Ti₂ZrS₄Se₂ [P3m1, #156]
functional: DFT-LDA
V/N: 19 Å^3/atom

YRu2Ga2C [P4/mmm]
functional: SevenNet-0 (machine-learned potential)
V/N: 16 Å^3/atom

Sn₂GeTe₆ [P3̄m1, #164]
functional: rev-vdW-DF2
V/N: 30 Å^3/atom

CaPt2B2C [I4/mmm]
functional: r2SCAN meta-GGA
V/N: 13 Å^3/atom

BaBiSe3 [C2/m]
functional: DFT-LDA
V/N: 33 Å^3/atom
expt.: BaBiSe3 (P212121): volume = 30.14 Å³/atom (diffraction)

BaCoPuS₃ [Cmcm, #63]
functional: r2SCAN meta-GGA
V/N: 24 Å^3/atom

W₂N [P6₃/mmc, #194], biaxially strained by +3% in the (101̄0) plane
functional: r2SCAN meta-GGA
V/N: 12 Å^3/atom

PbZn3Te4 [R3m]
functional: PET-OMAD-S (machine-learned potential)
V/N: 32 Å^3/atom